Compound  Space group  Theory  Lowest zone-center optical phonon frequency (negative if imaginary) [cm-1]  ⟨ε∞⟩  Isotropically averaged refractive index n(λ → ∞)  Optical birefringence (extraordinary minus ordinary)  measured
LiIO3  P6_3, #173  DFT (PBEsol)  111.8  4.080  2.020  -0.132  electronic permittivity = 3.61 (in the basal plane, measured optical dielectric tensor), refractive index = 1.86 (single crystal), size of the birefringence = 0.1406 (α, single crystal, at 1060 nm)